First-principles data

LiBC2O4F2·2H2O (P21/c) was studied in r2SCAN+rVV10, where its isochoric heat capacity (50 K) equals 43 J/(mol K), its isochoric heat capacity (100 K) equals 93 J/(mol K), its isochoric heat capacity (200 K) equals 168 J/(mol K), its isochoric heat capacity (298 K) equals 219 J/(mol K), its isochoric heat capacity (600 K) equals 298 J/(mol K) and its isochoric heat capacity (1000 K) equals 339 J/(mol K).
Within PBEsol+DMFT, Co5Ga (Cmmm) is found to have an electronic heat capacity coefficient γ of 68.16 mJ/(mol K²).
RbSnIO6 (P6322) was studied in r2SCAN meta-GGA, where its isochoric heat capacity (50 K) equals 38.7 J/(mol K), its isochoric heat capacity (100 K) equals 75.6 J/(mol K), its isochoric heat capacity (200 K) equals 131.4 J/(mol K), its isochoric heat capacity (298 K) equals 166.5 J/(mol K), its isochoric heat capacity (600 K) equals 206.1 J/(mol K) and its isochoric heat capacity (1000 K) equals 217.8 J/(mol K).
La6SnS5 (C2/m) was studied in r2SCAN+rVV10, where its energy above hull equals 31 meV/atom, its cohesive energy equals 5.87 eV/atom, its states at Fermi level equals 0.43 per eV per atom, its unenhanced Sommerfeld coefficient equals 12.2 mJ/(mol K²), its density equals 5.71 g/cm³ and its formation energy with spin-orbit coupling equals -2.182 eV/atom.
Within PBEsol+DMFT, Y3Ni3Mg2N2 (R-3m) is found to have an electronic heat capacity coefficient γ of 11.22 mJ/(mol K²).
RuPt (R-3m) was studied in PBEsol+DMFT, where its electronic heat capacity coefficient γ equals 8.884 mJ/(mol K²).
Within PBEsol+DMFT, GdFeC2 (Amm2) is found to have an electronic heat capacity coefficient γ of 13.168 mJ/(mol K²).
YNiP (P-6m2) was studied in r2SCAN meta-GGA, where its energy above hull equals 0.0 meV/atom, its cohesive energy equals 5.39 eV/atom, its states at Fermi level equals 0.46 per eV per atom, its unenhanced Sommerfeld coefficient equals 3.24 mJ/(mol K²) and its density equals 5.85 g/cm³.
MgNbFe4 (F-43m) was studied in r2SCAN meta-GGA, where its energy above hull equals 41 meV/atom, its cohesive energy equals 4.44 eV/atom, its states at Fermi level equals 0.33 per eV per atom, its unenhanced Sommerfeld coefficient equals 4.62 mJ/(mol K²) and its density equals 6.98 g/cm³.
Within r2SCAN meta-GGA, La3InSn6 (Cmmm) is found to have an energy above hull of 8 meV/atom, a cohesive energy of 4.05 eV/atom, a states at Fermi level of 0.49 per eV per atom, an unenhanced Sommerfeld coefficient of 11.6 mJ/(mol K²), a density of 7.18 g/cm³ and a formation energy with spin-orbit coupling of -0.673 eV/atom.
Within r2SCAN+rVV10, Ba2RuIrGe2 (P-4m2) is found to have an energy above hull of 2 meV/atom, a cohesive energy of 5.07 eV/atom, a states at Fermi level of 0.54 per eV per atom, an unenhanced Sommerfeld coefficient of 7.62 mJ/(mol K²), a density of 7.69 g/cm³ and a formation energy with spin-orbit coupling of -0.581 eV/atom.
Within PBEsol+DMFT, the (11-20) facet of TiCoAl2 (R-3m) (5.5 Å slab) is found to have an electronic heat capacity coefficient γ of 25.392 mJ/(mol K²).
Within r2SCAN meta-GGA, IrPt (P4/nmm) is found to have a lowest optical phonon at the zone centre (negative if imaginary) of 85.40 cm⁻¹, a mean linear thermal expansion coefficient at 300 K of 7.456 10⁻⁶/K, a mean Grüneisen parameter at 300 K of 2.529, a heat capacity at constant pressure at 300 K of 50.46 J/(mol K) and an entropy at 298.15 K of 76.64 J/(mol K).
Cs8Ta6O19 (I4/m) was studied in r2SCAN meta-GGA, where its vibrational entropy (50 K) equals 185 J/(mol K), its vibrational entropy (100 K) equals 393 J/(mol K), its vibrational entropy (200 K) equals 716 J/(mol K), its vibrational entropy (298 K) equals 964 J/(mol K), its vibrational entropy (600 K) equals 1468 J/(mol K) and its vibrational entropy (1000 K) equals 1874 J/(mol K).
HfPd5In2 (I4/mmm) was studied in r2SCAN meta-GGA, where its energy above hull equals 46 meV/atom, its cohesive energy equals 4.64 eV/atom, its states at Fermi level equals 0.22 per eV per atom, its unenhanced Sommerfeld coefficient equals 4.08 mJ/(mol K²), its density equals 11.76 g/cm³ and its formation energy with spin-orbit coupling equals -0.680 eV/atom.
KCr3S5 (C2/m) was studied in r2SCAN meta-GGA, where its isochoric heat capacity (50 K) equals 33.3 J/(mol K), its isochoric heat capacity (100 K) equals 100.8 J/(mol K), its isochoric heat capacity (200 K) equals 174.6 J/(mol K), its isochoric heat capacity (298 K) equals 199.8 J/(mol K), its isochoric heat capacity (600 K) equals 217.8 J/(mol K) and its isochoric heat capacity (1000 K) equals 222.3 J/(mol K).
Within PBEsol+DMFT, the (100) facet of Co2B (I4/mcm) (7.4 Å slab) is found to have an electronic heat capacity coefficient γ of 50.43 mJ/(mol K²).
Within r2SCAN meta-GGA, La2Ru2GaSn (Cm) is found to have an energy above hull of 36 meV/atom, a cohesive energy of 5.00 eV/atom, a states at Fermi level of 0.69 per eV per atom, an unenhanced Sommerfeld coefficient of 9.72 mJ/(mol K²), a density of 8.08 g/cm³ and a formation energy with spin-orbit coupling of -0.576 eV/atom.
Within r2SCAN meta-GGA, Ba2Pt3InGa4 (P-4m2) is found to have an energy above hull of 62 meV/atom, a cohesive energy of 4.25 eV/atom, a states at Fermi level of 0.58 per eV per atom, an unenhanced Sommerfeld coefficient of 13.6 mJ/(mol K²), a density of 9.48 g/cm³ and a formation energy with spin-orbit coupling of -0.744 eV/atom.
HfNiC2 (P4/nmm) was studied in PBEsol+DMFT, where its electronic heat capacity coefficient γ equals 2.548 mJ/(mol K²).
Within DFT (PBEsol), BaO (P63/mmc) (initial structure: wurtzite) is found to have an entropy at 298.15 K of 69.40 J/(mol K). In experiments on BaO (Fm-3m), the standard entropy is 70.42 J/(mol K) (298 K).
Zr3Mn2Fe (P4/mmm) was studied in r2SCAN meta-GGA, where its energy above hull equals 119 meV/atom, its cohesive energy equals 4.71 eV/atom, its states at Fermi level equals 0.96 per eV per atom, its unenhanced Sommerfeld coefficient equals 13.50 mJ/(mol K²) and its density equals 6.69 g/cm³.
Within PBEsol+DMFT, MgLaPd4In2 (R-3m) is found to have an electronic heat capacity coefficient γ of 8.104 mJ/(mol K²).
Within r2SCAN+rVV10, CsCl-type ErSb (remark: 4f levels left out) is found to have an energy above hull of 439 meV/atom, a states at Fermi level of 0.46 per eV per atom, an unenhanced Sommerfeld coefficient of 2.16 mJ/(mol K²), a density of 9.18 g/cm³ and a formation energy with spin-orbit coupling of -0.912 eV/atom. In experiments on ErSb (Fm-3m), the formation enthalpy is -218 kJ/mol (direct-reaction calorimetry).